First-principles data

Calculations on a (110)-oriented B6 O13 Zn4 surface (I$\bar{4}$3m) (outermost layer half a plane of Zn, subsurface 3 O, from the bulk band edges) with HSE06 yield a conduction band minimum below the vacuum level of 3.18 eV.

Calculations on Gd1 K1 Te4 (P4/nbm) with r2SCAN+rVV10 yield an effective mass of electrons in the (001) plane of 0.51 m0 and an electron effective mass along the c axis of 9.0 m0.

With r²SCAN, we obtain for CrCoSi (Pnma) a conduction-band density-of-states effective mass of 6.8 m0, a N$_{C}$ (300 K) of 4.4e+20 cm^-3, an energy difference from the first conduction band to the next with the same spin of 0.02 eV, a hole effective mass m$_{h}$* of 2.6 m0, a valence-band density-of-states effective mass of 4.3 m0 and an effective density of states in the valence band at room temperature of 2.2e+20 cm^-3.

With r²SCAN, we obtain for Ti6MoRu5 (Immm) a nearest-neighbour bond length d(Ti–Ru) of 2.64 Å and a nearest-neighbour bond length d(Ti–Mo) of 2.66 Å.

Calculations on C$_{24}$H$_{28}$N$_{4}$O$_{14}$ (P1) with r2SCAN+rVV10 yield a ⟨q$_{Bader}$⟩(C) of 0.58 e, a ⟨q$_{Bader}$⟩(H) of 0.30 e, a ⟨q$_{Bader}$⟩(O) of -1.21 e and a ⟨q$_{Bader}$⟩(N) of -1.36 e.

Calculations on Cu2 Ge1 Hg1 S3 Se1 (Cm) (temperature: 300, mass of: Hg, mass: 65.4) with Boltzmann equation in r2SCAN, with Hg's mass set to 65.4 yield an off-diagonal share of the phonon thermal conductivity at room temperature from r2SCAN Boltzmann transport with one atomic species assigned a different mass of 5.30 %, a four-phonon scattering fraction for heat-carrying modes at room temperature from the Boltzmann transport equation with r2SCAN and an altered atomic mass for one element of 23.9 %, a κ-weighted median phonon MFP at room temperature with mass substitution on one element (Boltzmann transport, r2SCAN meta-GGA) of 77.0 nm, an a-axis lattice thermal conductivity κ$_{lat}$ at room temperature with mass substitution on one element (r2SCAN, phonon BTE) of 2.91 W m⁻¹ K⁻¹, a r2SCAN lattice thermal conductivity κ$_{lat}$ in the b direction at room temperature from the Boltzmann transport equation with one element's mass altered of 2.75 W m⁻¹ K⁻¹ and a κ$_{L}$ along c at room temperature (r2SCAN BTE, mass of one atomic species changed) of 2.28 W m⁻¹ K⁻¹.

Calculations on Al1 C1 Co2 Fe1 (P4/mmm) with PBEsol+DMFT yield a maximum PM-phase persistent d-shell moment of 0.622 μB, a highest instantaneous on-site magnetic moment of the d electrons of 1.822 μB and an effective mass enhancement of 1.868.

Measurements on Bi1 O3 Sr1 (P21/c) find a volume of 15.38 Å³/atom (diffraction). With PBEsol, we obtain for Bi1 O3 Sr1 (R$\bar{3}$) a mean atomic volume of 15.6 Å^3/atom.

Calculations on Ca2 O8 Te3 (P$\bar{1}$) with r2SCAN shifted to the HSE06 gap yield an energy at which direct absorption first reaches 1 per micrometre of 4.40 eV, a calculated absorption threshold measured from the band-gap energy of 0.06 eV, an energy at which direct absorption first reaches 10 per micrometre of 4.68 eV, a direct optical absorption coefficient α at λ = 589 nm of 0.00 per μm and an ideal solar conversion efficiency of a 0.5 micron thick PV cell without phonon-assisted absorption of 0.0 %.

Experiment gives Sr2Si (Pnma) a formation enthalpy of -119.1 kJ/mol (powder, 298 K, Knudsen effusion mass spectrometry and weight loss). Calculations on orthorhombic distrontium silicide with HSE06 yield a ΔH$_{f}$ of -0.40 eV/atom.

With r2SCAN+rVV10 shifted to the HSE06 gap, we obtain for Ag1 Br3 Fr4 (Cmmm) a n(0) of 1.85, an electronic part of the relative permittivity (ε$_{el}$) of 3.42, a refractive index at 589 nm of 2.03, a static electronic birefringence of 0.016, a refractive-index anisotropy at 589 nm of 0.091 and an energy at which direct absorption first reaches 1 per micrometre of 2.64 eV.

Calculations on Pt1 S1 Sn1 (Pca2$_{1}$) with r2SCAN + SOC (remark: The undoped crystal's own electrons and holes change the coefficient by 10 μV/K or more up to 10¹⁹ per cm³ at 900 K, and the second set's often at heavier doping and lower temperature too. Those values hang on the gap, and on giving electrons and holes the same relaxation time. r2SCAN usually makes a gap too narrow. HSE06 gives these bands a gap of 1.03 eV) yield an a-axis electrical conductivity per relaxation time σ/τ of the undoped material at 600 K of 0.0053 ×10¹⁸ per Ω m s, an a-axis electrical conductivity per relaxation time σ/τ of the undoped material at 900 K of 0.12 ×10¹⁸ per Ω m s, a ratio of b-axis electrical conductivity to relaxation time at 600 K without doping of 0.0068 ×10¹⁸ per Ω m s, a ratio of b-axis electrical conductivity to relaxation time at 900 K without doping of 0.16 ×10¹⁸ per Ω m s, an undoped electrical conductivity over relaxation time along the c axis at 600 K of 0.0067 ×10¹⁸ per Ω m s and an undoped electrical conductivity over relaxation time along the c axis at 900 K of 0.15 ×10¹⁸ per Ω m s.

With r2SCAN+U, we obtain for Cu1 Fe1 O5 P1 (Pnma) a P a-axis RMS displacement at 298 K of 0.068 Å, an RMS atomic displacement (P, b axis, 298 K) of 0.062 Å, a square root of the c-axis mean-square displacement (MSD) of P at 298 K of 0.058 Å, an O a-axis RMS displacement at 298 K of 0.091 Å, an RMS atomic displacement (O, b axis, 298 K) of 0.090 Å and a square root of the c-axis mean-square displacement (MSD) of O at 298 K of 0.079 Å.

With LDA (VWN), we obtain for Li1 Ni9 Pd2 (P$\bar{3}$m1) a net spin moment of 0.47 μB per atom.

With r²SCAN, we obtain for Au4 Sc5 Tl1 (P4/mmm) a mean atomic volume of 20.1 Å^3/atom.

With r2SCAN + SOC, we obtain for holes in CaSnTeO6 (P-31c) (remark: The holes are so heavy that they may hop rather than move in bands, which the calculation assumes) a thermoelectric power at 900 K and a carrier density of 1e+18 cm⁻³ of 876 uV/K, a thermoelectric power at 900 K and a carrier density of 1e+19 cm⁻³ of 678 uV/K, a thermoelectric power at 900 K and a carrier density of 1e+20 cm⁻³ of 480 uV/K and a thermoelectric power at 900 K and a carrier density of 1e+21 cm⁻³ of 283 uV/K.